DFT results

La9InAl2 (P4/mmm); r²SCAN; magnetization 0.036 T; spin polarization of the density of states at the Fermi level 11 %
Cr5Te6Se2 (C2/m); r²SCAN; magnetization 0.53 T; spin polarization of the density of states at the Fermi level 46 %
CuNi2TeO6 (P1); r2SCAN+U; magnetization 0.11 T
Ba3Sc2ZrO9 (P-3m1); r²SCAN; magnetization 0.11 T; spin polarization of the density of states at the Fermi level -100 %
Cs2Pu3Br8 (C2/m); r2SCAN+rVV10; magnetization 0.41 T; spin polarization of the density of states at the Fermi level 100 %
Eu2AlH7 (C2/c); r²SCAN; magnetization 1.47 T
RbSrTiF6 (Imma); r2SCAN+U; magnetization 0.076 T
Cs3NaU2S6 (C2/m); r2SCAN+rVV10; magnetization 0.13 T; spin polarization of the density of states at the Fermi level 100 %
Cr2Pt9Ga (P4/mmm); r²SCAN; magnetization 0.39 T; spin polarization of the density of states at the Fermi level 40 %
Cr(HSeO3)(SeO3)·2H2O (Pc); r2SCAN+U+rVV10; magnetization 0.21 T
Lu5Co4Si14 (P2_1/c); r²SCAN; magnetization 0.040 T; spin polarization of the density of states at the Fermi level 25 %
Fe2Pd3Pt (Cmmm); r²SCAN; magnetization 1.08 T; spin polarization of the density of states at the Fermi level -53 %
tetragonal SrRuO3 (I4/mcm); r²SCAN; magnetization 0.39 T; spin polarization of the density of states at the Fermi level -94 %; vs experiment: SrRuO3 (orthorhombic, Pnma): saturation magnetisation 0.25 T (0 K)
CrCo2ZnC (P4/mmm); r²SCAN; magnetization 0.95 T; spin polarization of the density of states at the Fermi level -46 %
BaCoRuO5 (P-1); r2SCAN+U; magnetization 0.11 T
NaCaCoF6 (C2); r2SCAN+U; magnetization 0.13 T
C20H16FeN6O10 (P-1); r2SCAN+rVV10; magnetization 0.095 T
Eu5Si3O12F (P-1); r²SCAN; magnetization 1.33 T; spin polarization of the density of states at the Fermi level 100 %
Fe2CuAl (I4/mmm); r²SCAN; magnetization 1.20 T; spin polarization of the density of states at the Fermi level -23 %; vs experiment: Fe2CuAl (F-43m): saturation moment per atom 0.825 μB (polycrystal, 5 K, SQUID magnetometry at 5 T)
TaMn2Pt9 (P4/mmm); r²SCAN; magnetization 0.63 T; spin polarization of the density of states at the Fermi level 21 %
UNH (R-3m); r²SCAN; magnetization 0.59 T; spin polarization of the density of states at the Fermi level 100 %
PbPaVO5 (C2/c); r²SCAN; magnetization 0.18 T
VFeRh4Zn2 (P4/mmm); r²SCAN; magnetization 0.55 T; spin polarization of the density of states at the Fermi level 78 %
Ag2Mn3S6 (C2/m); r²SCAN; magnetization 0.62 T; spin polarization of the density of states at the Fermi level 100 %